Computed values

compound  symmetry  system  theory  remark  highest zone-center phonon [cm⁻¹]  experimental value
MgGeF4  C2  -  r²SCAN+rVV10  without LO-TO splitting  566  -
InB4NAs4  R3m, #160  -  r2SCAN  without LO-TO splitting  945  -
SrAu3Ge  P4/nmm, #129  -  r2SCAN  without LO-TO splitting  228  -
Ti3TaAl4  C2/m  -  PET-OMAD-S (machine-learned potential)  without LO-TO splitting  333  -
Sn2Ge4SiC  Fmm2, #42  +2.4% strain along the [001] axis, no transverse cell relaxation  r2SCAN  without LO-TO splitting  534  -
CrGe  P213  -  r2SCAN  without LO-TO splitting  289  -
In2Ga3P4Sb  R3m, #160  -  PET-MAD-S 1.6 (machine-learned potential)  without LO-TO splitting  375  -
AgBiW2O8  I-4, #82  -  MACE-MPA-0 (machine-learned potential)  without LO-TO splitting  842  -
Ga4Al2As3Bi3  P3m1, #156  -  PET-OMAD-S (machine-learned potential)  without LO-TO splitting  302  -
HfTi2Ni3PdAs4  Pm  -  r2SCAN  without LO-TO splitting  308  -
CdPtSn2O6  Cmmm, #65  at a pressure of 6 GPa  PBEsol  without LO-TO splitting  738  -
GaP  P42/mnm, #136  -  r2SCAN  without LO-TO splitting  399  GaP (zinc blende, F-43m): highest zone-centre phonon = 367 cm⁻¹ (Raman spectroscopy)